Simulation summary

formula  space group  case  theory  remark  mean linear expansion coefficient α at room temperature [ppm/K]  macroscopic Grüneisen parameter at room temperature  Cp at room temperature [J/(mol K)]  absolute entropy at 298.15 K [J/(mol K)]  experiment
rocksalt calcium selenide (CaSe)  -  -  DFT (LDA)  -  13.64  1.454  48.22  67.94  heat capacity 48.1 J/(mol K) (B1, 298.15 K), standard entropy 67 J/(mol K) (single crystal, 298 K)
OsSi (osmium monosilicide)  Pm3̄m, #221  -  DFT-PBEsol  -  7.250  2.373  45.14  52.38  -
ordered Al₀.₇₅Ga₀.₂₅Sb  P4̄3m, #215  -  PET-OMAD-S (machine-learned potential)  -  4.161  0.468  46.10  68.42  -
ordered YSb₀.₅P₀.₅  P4/mmm, #123  -  PET-OMAD-S (machine-learned potential)  -  9.682  1.402  48.00  69.98  -
rock-salt TaC  Fm-3m  -  DFT-PBEsol  -  5.420  2.007  37.40  41.78  linear thermal expansion coefficient 6.7 10⁻⁶/K (ceramic, mean up to this temperature), heat capacity 36.85 J/(mol K) (B1, 300 K, stoichiometric), standard entropy 42.37 J/(mol K) (298 K)
bcc potassium (K)  -  -  DFT-PBEsol  doubtful  62.57  1.189  27.04  62.30  linear thermal expansion coefficient 82.8 10⁻⁶/K (bcc, 293 K), Grüneisen parameter 1.34 (293 K, from expansion), heat capacity 29.6 J/(mol K) (298.15 K, evaluated compilation), standard entropy 64.2 J/(mol K) (298 K)
α-Sn  Fd-3m  -  DFT-PBEsol  -  5.508  0.601  24.26  44.03  linear thermal expansion coefficient 5.4 10⁻⁶/K (α, diamond), heat capacity 25.77 J/(mol K) (grey, 298.15 K), standard entropy 44 J/(mol K) (α, cubic); Sn (I41/amd): Grüneisen parameter 2.03
rocksalt scandium monosulfide (ScS)  Fm3̄m, #225  at 2.5 GPa  PET-OMAD-S (machine-learned potential)  -  10.92  1.705  44.74  48.72  -
SrCaW2O8  I-4  -  DFT-PBEsol  -  11.70  1.141  231.7  273.7  -
NaCl-type hafnium carbide (HfC)  -  -  DFT-PBEsol  -  5.270  1.577  37.92  39.16  linear thermal expansion coefficient 6.6 10⁻⁶/K (B1 (NaCl), MC_x), heat capacity 34.43 J/(mol K) (298 K), standard entropy 39.5 J/(mol K) (cubic, 298 K)
HfTiC2  P4/mmm  -  PET-OMAD-S (machine-learned potential)  -  6.796  1.833  75.20  69.56  -
rocksalt strontium sulfide (SrS)  -  -  DFT (LDA)  -  12.26  1.422  47.82  66.24  linear thermal expansion coefficient 14 10⁻⁶/K (rock salt, 298 K), heat capacity 48.7 J/(mol K) (298 K), standard entropy 68.2 J/(mol K) (cubic, 298 K)